First-principles data

TlMoCl4 [C2/m] was studied in HSE06, where its theoretical band gap equals 3.4 eV.
zinc-blende ZnS ((001) plane strained biaxially by +2.4%) was studied in PBE, where its static dielectric constant equals 10. In experiments on unstrained ZnS (F-43m), the static permittivity is 8.32 (experimental value quoted from earlier work).
Within PBEsol, from the optical spectrum, BaIn2Ga2 [I4/mmm, tetragonal] (wavelength: 300, thickness: 10) is found to have a plasma energy of the free electrons of 4.01 eV.
trigonal Fe3B7O13I boracite was studied in r²SCAN+U, where its density equals 4.16 g/cm³ and its energy above competing phases equals -47 meV/atom.
Within r2SCAN, Lu3In2Ga7O18 [Cm, monoclinic] is found to have a volume of 12 Å³/atom.
NaNCO [R3m, rhombohedral] was studied in GW (G0W0 from PBE), where its theoretical smallest direct gap equals 7.903 eV.
Nb2CSi [R-3m] (at 15 GPa) was studied in PBE, where its volume equals 13 Å³/atom.
Within HSEsol, ordered Ga0.5Sc0.5N [P3m1, trigonal] is found to have a theoretical smallest direct gap of 3.512 eV.
Within G0W0 from r²SCAN, BiCd2As3Cl4 [Pm, monoclinic] (start: r²SCAN) is found to have a least direct gap by G0W0 from r2SCAN of 1.63 eV and an excess of the least direct gap over the band gap by G0W0 from r2SCAN of 0.00 eV.
3R-CuFeO2 was studied in r²SCAN+U, where its magnetisation equals 0.00 T and its lead of parallel spins over the best other order equals -10 meV per magnetic atom. Measurements on it find a saturation moment per atom of 1.25 μB (delafossite, rhombohedral, powder, in a saturating field, 8 K, pulsed-field magnetization).
Within PBE+D3(BJ), a sheet of ordered In0.5Ga0.5S [R3m, rhombohedral] (number of layers: 1) is found to have a cleavage energy of 0.3 J/m2.
SrAl2O4 [Ama2, orthorhombic] was studied in r2SCAN, where its density equals 3.54 g/cm³ and its cohesive energy equals 6.21 eV/atom.
TaWSi4 [Cmmm, orthorhombic] was studied in r2SCAN, where its volume equals 14 Å³/atom.
Within r2SCAN, SrIn2P2 [P63/mmc] is found to have a density of 4.77 g/cm³ and an energy above competing phases of -72 meV/atom.
Within r²SCAN, of the electrons alone, at long wavelengths, Tl2ThSn2Te5 [C2/m, monoclinic] is found to have a birefringence of 0.381 and a refractive index of 3.929.
Neutral V_Se (site 4 of 4) in MoReS2Se2 [P1, triclinic] (24 atoms per supercell) was studied in rev-vdW-DF2 (remark: doubtful: the cells may differ in a second way, such as a distortion that only some of them made, so their differences needn't come from the stated change), where its density of states within about 0.4 eV of the Fermi level equals 0.323 states/eV per atom.
Within GW (G0W0 from r²SCAN), Na2S [P6_3/mmc, hexagonal] (start: r²SCAN) is found to have a theoretical band gap of 3.9 eV.
Li3Ga2 [R-3m] was studied in PBE, where its density equals 3.49 g/cm³, its energy above competing phases equals -6 meV/atom, its cohesive energy equals 2.34 eV/atom and its states at Fermi level equals 0.20 per eV per atom.
fluorite-type LuH2 [Fm-3m, cubic] was studied in PBEsol, where its phonon-limited resistivity at 300 K equals 12 μΩ cm. Experiment gives it a resistivity of 9.3 μΩ cm (cubic fluorite, 295 K, four-probe resistivity).
Within r2SCAN, LiEuYF6 [P312, trigonal] (remark: the magnetic order is undecided) is found to have a net magnetic moment of 0.8 μB/atom.
SrAl4Te7 [Pmn2_1, orthorhombic] was studied in DD-r²SCANH with spin-orbit coupling, where its theoretical band gap equals 2.7 eV.
KAg3Br4 [Pm-3m] was studied in PBEsol, where its bulk modulus equals 39 GPa.
Within PBE+D4, Au2S [Pn-3m, cubic] (under 4 GPa) is found to have a mean electron effective mass of 0.17 m_e.
CsFeZnAs2 [Pmma, orthorhombic] was studied in r2SCAN, where its net magnetic moment equals 0.0 μB/atom.
La2Th3Sn3B [P6_3/mcm, hexagonal] was studied in r²SCAN+rVV10, where its density equals 8.57 g/cm³, its energy above competing phases equals 24 meV/atom, its cohesive energy equals 5.61 eV/atom and its states at Fermi level equals 0.49 per eV per atom.
La2Mn2O5 [Ima2, orthorhombic] was studied in r²SCAN+U, where its density equals 5.94 g/cm³ and its energy above competing phases equals 65 meV/atom.
Within HSE06@PBE, theta-Al2O3 [C2/m, monoclinic] (ε_[010] = +0.8%, uniaxial) is found to have a theoretical smallest direct gap of 6.958 eV. In experiments on unstrained Al2O3 (α, R-3c), the band gap is 8.8 eV (300 K).
Within PBE, rock-salt CaS is found to have a shear modulus (Hill average) of 39.41 GPa, a Young's modulus (Hill average) of 96.12 GPa, an elastic constant C11 of 123.6 GPa, an elastic constant C12 of 23.88 GPa and an elastic constant C44 of 33.65 GPa.
Within PBEsol, rutile SnO2 ((001) plane strained biaxially by -0.5%) is found to have an elastic constant C13 of 149.8 GPa, an elastic constant C33 of 407.0 GPa, an elastic constant C44 of 91.68 GPa, an energy relative to the unstrained cell of 0.651 meV/atom, a mean in-plane stress, positive in tension of -1.498 GPa and a Poisson's ratio (Hill average) of 0.306. In experiments on unstrained SnO2 (P42/mnm), the C13 is 155.5 GPa (single crystal), the C44 is 103.1 GPa (single crystal, 300 K) and the Poisson's ratio is 0.29 (298 K). In experiments on unstrained SnO2 (cassiterite (rutile structure), P42/mnm), the C33 is 449.6 GPa (298 K).
alpha-BiBr was studied in HSE06, where its theoretical band gap equals 1.1 eV. Experimentally, it has a band gap of 0.26 eV (4.2 K, scanning tunnelling spectroscopy away from step edges).
Tl2SnAs2Se6 [P-3, trigonal] was studied in r2SCAN, where its mean electron effective mass equals 0.40 m_e.
Within PBEsol, γ-TaNO is found to have a lattice constant a of 13.06 Å, a lattice constant b of 3.866 Å, a lattice constant c of 6.698 Å, a density of 8.697 g/cm³, a mean distance to the nearest neighbour of 1.947 Å and a β of the conventional cell of 107.6 °. Experiment gives it a = 12.931, b = 3.874, c = 6.698 Å (powder X-ray diffraction, on the paper's own axes).